Formula & Space group & System & Functional & Remark & Result & lab value \\
\hline
Na2Te & Fm-3m & at 4.5 GPa & PBEsol & - & frequency of the lowest Γ-point optical mode (negative values denote imaginary frequencies) 184.4 cm⁻¹; isotropic average of the lattice thermal conductivity tensor at 300 K 7.420 W/mK; average κ_L at 300 K (isotopically pure) 7.592 W/mK & - \\
AlBPSb & #156 & under 9 GPa pressure & PBEsol+D3(BJ) & - & mean atomic volume 17.6 Å³ per atom & - \\
PbLa2S4 & #62 & - & r²SCAN+rVV10 & - & net spin moment 0.00 μB per atom & - \\
CrTiBr6 & #163 & - & r²SCAN+rVV10 & - & net spin moment 0.00 μB per atom & - \\
BaNiH3 & #221 & - & r2SCAN & the magnetic order is undecided & maximum local magnetic moment 0.14 μB; saturation magnetisation μ_0M_s 0.04 T; absolute DOS spin polarization at E_F 8 %; lowest energy among non-FM spin configurations, referenced to FM 3 meV per magnetic atom & - \\
TiNb2B2 & #127 & - & anisotropic Eliashberg theory in PBEsol & - & superconducting transition temperature from anisotropic Eliashberg theory 0.6 K & - \\
omega-phase titanium & - & -1.5% equibiaxial strain in (0001) & PET-OMat-S (machine-learned potential) & without LO-TO splitting & maximum zone-center phonon frequency (no LO-TO splitting) 212 cm⁻¹ & - \\
AlPb & #123 & - & PBEsol & - & ρ_calc 8.059 g/cm3; mean NN distance 3.191 Å; mean bond length at the Pb site for 12-fold coordination 3.252 Å; mean bond length at the Al site for 12-fold coordination 3.252 Å & - \\
TaMoC2 & P-6m2 & - & r2SCAN & without LO-TO splitting & maximum zone-center phonon frequency (no LO-TO splitting) 722 cm⁻¹ & - \\
CdGa6Al & Pm & - & r²SCAN+rVV10 & - & highest Drude plasma frequency along any direction 6.52 eV; ħω_p,max − ħω_p,min 3.85 eV & - \\
Tl2ScSe2 & R-3m & wavelength: 633, thickness: 10 & PBE, from the optical spectrum & - & ħω_p (Drude) 2.43 eV & - \\
Zr2MoPd & #225 & - & r2SCAN & - & ρ_calc 8.70 g/cm3; energy relative to the most stable decomposition products 66 meV per atom; DOS at E_F 0.40 per eV per atom & - \\
α-BiB3O6 & C2 & - & HSE06 with spin-orbit coupling & - & fraction of the CBM spin texture along a single axis (HSE06) 63 %; CBM spin splitting (HSE06) 336 meV; HSE06+SOC band gap 4.93 eV; HSE06 spin splitting at the valence band maximum 64 meV; Rashba parameter at the conduction band minimum (HSE06) 0.88 eV Å; overall single-axis fraction of the CBM spin texture (HSE06) 61 % & band gap = 4.55 eV (single crystal) \\
LiBC & P-6m2 & - & r2SCAN & - & energy relative to the most stable decomposition products 18 meV per atom; DOS at E_F 0.038 per eV per atom & - \\
Al(OH)F2 & #1 & - & r2SCAN & - & enthalpy of formation -2.93 eV/atom & - \\
RaBaPt & #160 & - & PBEsol with the coupling to phonons & - & electronic heat capacity coefficient γ_el 3.09 mJ/(mol K²) & - \\
NaClO4 (sodium perchlorate) & #20 & - & PBE & - & computed smallest valence-to-conduction band separation at the same k-point 5.62 eV & - \\
TaW2N3 & #189 & - & r2SCAN & - & G_VRH 196.5 GPa; polycrystalline Young's modulus (Hill) 504.0 GPa; stiffness matrix element C11 677.4 GPa; stiffness matrix element C12 207.0 GPa; stiffness matrix element C13 234.1 GPa; stiffness matrix element C33 781.0 GPa & - \\
MnSnH3 & #63 & atomically thin sheet, layer number N = 1 & LDA & - & enthalpy of formation 0.04 eV/atom & - \\
CsYSe2 & #194 & - & r²SCAN+rVV10 & - & computed E_g 2.21 eV & - \\
BN (boron nitride) & #187 & atomically thin sheet, layer number N = 1 & LDA & - & cleavage energy E_cl 0.16 J/m² & - \\
SmIn6Ga & #123 & - & r2SCAN & - & ρ_calc 7.54 g/cm3; DOS at E_F 0.426 per eV per atom & - \\
cubic antiperovskite potassium auride oxide & - & - & PBEsol & doubtful & hole effective mass m_h* harmonically averaged over directions 1.977 m₀ & - \\
L21 Ru2FeSi & - & - & r2SCAN & - & ρ_calc 9.38 g/cm3; E_coh 5.94 eV/atom; DOS at E_F 0.51 per eV per atom & - \\